CsNaTe in P4/nmm, interstitial Te
functional: r2SCAN+rVV10 with HSE06 band edges
remark: further charges may be stable
transition level above valence band (0/-2): 2.26 eV
transition level below conduction band (0/-2): 0.64 eV

AgBF4 in Pnma, electrons
functional: r2SCAN + SOC
Seebeck coefficient at 900 K (doping 1e+18 per cm³): -575 μV/K
Seebeck coefficient at 900 K (doping 1e+19 per cm³): -378 μV/K
Seebeck coefficient at 900 K (doping 1e+20 per cm³): -190 μV/K

K4VF6 in R-3c
functional: HSE06
theoretical band gap: 3.18 eV

Cr2RuC in R3m
functional: r2SCAN
states at the Fermi level per eV per atom of its element (Cr 3d): 1.01
states at the Fermi level per eV per atom of its element (Ru 4d): 0.68
states at the Fermi level per eV per atom of its element (C 2p): 0.11

NaC in Immm
functional: LDA
theoretical smallest direct gap: 3.318 eV

Mg2VF6 in P42/mnm
functional: HSE06
electronic permittivity: 2.08
refractive index: 1.44
birefringence: 0.015
reflectance below the gap: 0.033
electronic polarisability: 6.47 Å³ per formula unit

Li2Na2HfTe4 in C222
functional: PBEsol
lowest optical phonon at the zone centre (negative if imaginary): -40.81 cm⁻¹
mean electronic relative permittivity: 2.874
long-wavelength refractive index (mean over directions): 1.695

Rb3Pr3P4S16 in P-1
functional: r2SCAN+rVV10
electrons per atom (filled shells, Rb 4p): 6.0
band centre from the valence band top (filled shells, Rb 4p): -10.12 eV
electrons per atom (filled shells, Pr 5d): 1.8
electrons per atom (filled shells, P 3p): 2.8
electrons per atom (filled shells, S 3p): 4.6
band centre from the valence band top (filled shells, S 3p): -2.18 eV

Pr2MoC2 in P42/mnm
functional: r2SCAN
shear modulus: 65.2 GPa
Young's modulus: 167 GPa
Poisson ratio: 0.28
density: 7.42 g/cm³
hydrostatic bulk modulus: 124 GPa
universal anisotropy index: 0.15

ordered Mg0.25Zn0.75O in Pmm2
functional: mBJ
theoretical band gap: 3.02 eV
lab value: Mg0.25Zn0.75O (alloy, P63mc): band gap 3.83 eV (film, optical absorption)

C14H12ClNO in Pc
functional: r2SCAN+rVV10
bulk over shear modulus: 1.83
longitudinal sound speed: 3.83 km/s
transverse sound speed: 2.15 km/s
mean sound speed: 2.40 km/s
Debye temperature: 336 K
minimum lattice thermal conductivity: 1.0 W/(m K)

a-SrTiO3, H_i center, mean of the individual site values
functional: HSE06
remark: this method missed its lab check; a learned potential made the glass; only 1 of 6 sites gave a value
vertical level above valence band (charge +1 to 0): 4.77 eV
vertical level below conduction band (charge +1 to 0): 0.02 eV

cubic AlAs(110)/triclinic Ca2V2O7(001) interface
functional: r2SCAN+rVV10
work of separation: 0.841 J/m²
shortest distance across: 1.80 Å
interface dipole: 1.47 eV

Ti4O in Pmmm
functional: r2SCAN
states at the Fermi level: 0.66 per eV per atom

LaRh6SiAs3 in P-6m2
functional: r2SCAN
permittivity at 633 nm (ε1): 8.1
permittivity at 633 nm (ε2): 23

Hf3IrAl3Ge2 in P-62m
functional: r2SCAN
unscreened plasma energy of free electrons: 3.36 eV
least unscreened plasma energy over polarisations: 2.42 eV
lowest plasmon: 18.52 eV
sunlight absorbed by an opaque piece: 47 %
daylight through a 10 nm film: 19 %
width of hyperbolic range: 0.00 eV

RuNiCu9Al in P3m1, V_Cu[0] center (next to 8 Cu), 36-site supercell, all Δμ = 0 relative to the elemental phases
functional: PBEsol
formation energy: 1.08 eV

pyrochlore Lu2V2O7 in Fd-3m, at 12 GPa
functional: PBEsol
volume: 10.3 Å³/atom

HfPtSn in F-43m
functional: PBEsol
lattice constant a: 6.311 Å
lab value: a = 6.31 Å (diffraction)

(1 1 1) WRuOs surface in Cmcm
functional: r2SCAN
surface energy: 3.21 J/m2

BaCaLa2Se4 in P2/m
functional: r2SCAN+rVV10
volume: 29.3 Å³/atom

Na2BaCoV2O8 in P-3
functional: r2SCAN+U
effective density of valence states at 300 K: 9.8e+19 per cm³
distance to the next valence band of its spin: 0.10 eV
distance to the valence top of the other spin: 0.54 eV

Mo2W5 in R-3m
functional: PET-OMAD-S (machine-learned potential)
elastic constant C44: 112.8 GPa
Poisson's ratio (Hill average): 0.327
longitudinal speed of sound in a polycrystal: 5.075 km/s
transverse speed of sound in a polycrystal: 2.574 km/s
elastic Debye temperature: 343.7 K

NaO in Immm
functional: LDA
mean electron effective mass: 0.73 m_e